Formula & Space group & Case & Method & K_0 [GPa] & expt. \\
\hline
MgZnSe2 & P3m1 & - & PET-MAD-S 1.6 (machine-learned potential) & 53 & - \\
ThAgAsO & P4/nmm & - & DFT-r2SCAN & 117 & - \\
Cs2KAs & P63/mmc & - & r2SCAN+rVV10 & 14 & - \\
InGaN2 & R3m & +1.5% uniaxial strain along [0001] & DFT-PBEsol & 149 & - \\
WVN & P4/nmm & - & PET-OMAD-S (machine-learned potential) & 303 & - \\
MgZnO2 & P4/mmm & +3% shear strain between [001] and [100] & DFT-PBEsol & 174 & - \\
Ca2AuZnGe2 & Pmc2_1 & - & DFT-r2SCAN & 68 & - \\
rock-salt barium monoselenide & Fm-3m & - & DFT-PBEsol & 40 & bulk modulus = 43 GPa (high-pressure x-ray diffraction) \\
Na3I2Br & P-6m2 & - & PET-OMat-S (machine-learned potential) & 16 & - \\
metallic rhodium & Fm-3m & at 10 GPa & DFT-PBEsol & 348 & Rh (fcc, Fm-3m) at ambient pressure: bulk modulus = 280.1 GPa \\
ScInN2 & R-3m & - & DFT (LDA) & 212 & - \\
Ba4TeSe3 & Pm-3m & - & DFT-PBEsol & 37 & - \\
B1 cadmium(II) oxide & - & - & DFT-PBE & 132 & bulk modulus = 148 GPa (monteponite, isothermal) \\
bcc elemental rubidium & - & at 2 GPa & DFT-PBEsol & 9 & Rb (Im-3m) at ambient pressure: bulk modulus = 3.06 GPa \\
zirconium monocarbide & F-43m & on the lattice of SnC & r2SCAN+rVV10 & 168 & unstrained ZrC (Fm-3m): bulk modulus = 206 GPa (298 K) \\
CaIrAl4Si2 & P4/mmm & - & DFT-r2SCAN & 102 & - \\
sodium yttrium sulfide & R-3m & at 2 GPa & PET-OMAD-S (machine-learned potential) & 56 & - \\
BaAgAs & P6_3/mmc & - & DFT-PBEsol & 52 & - \\
β-Ti3Au & Pm-3n & - & DFT-r2SCAN & 149 & - \\
Cd2ZnTe3 & I-4m2 & - & DFT-PBE & 38 & - \\
Rb2Sn2O3 & R-3m & - & DFT-r2SCAN & 30 & - \\
Rb4HCl3 & P4/mmm & - & PET-MAD-S 1.6 (machine-learned potential) & 15 & - \\
AlBAs2 & P-4m2 & - & DFT-PBEsol & 96 & - \\
AgZnVO4 & I-4 & - & DFT-r2SCAN & 50 & - \\
In3BSb4 & P-43m & - & PET-OMAD-S (machine-learned potential) & 52 & - \\
YTaO4 & I41/amd & - & PET-OMAD-S (machine-learned potential) & 134 & - \\
calcium metavanadate & C2/m & - & r2SCAN+U & 34 & bulk modulus = 49.1 GPa (powder, high-pressure synchrotron X-ray diffraction) \\
Sn2TeSe & P4/mmm & - & DFT-PBEsol & 52 & - \\
BaAlGa & P-6m2 & - & PET-OMAD-S (machine-learned potential) & 35 & - \\
Ga2PSb & P3m1 & - & PET-OMAD-S (machine-learned potential) & 61 & - \\
MgAg2In & Fm-3m & - & DFT-PBEsol & 83 & - \\
strontium yttrium tantalate & C2/m & no spin & DFT-r2SCAN & 150 & - \\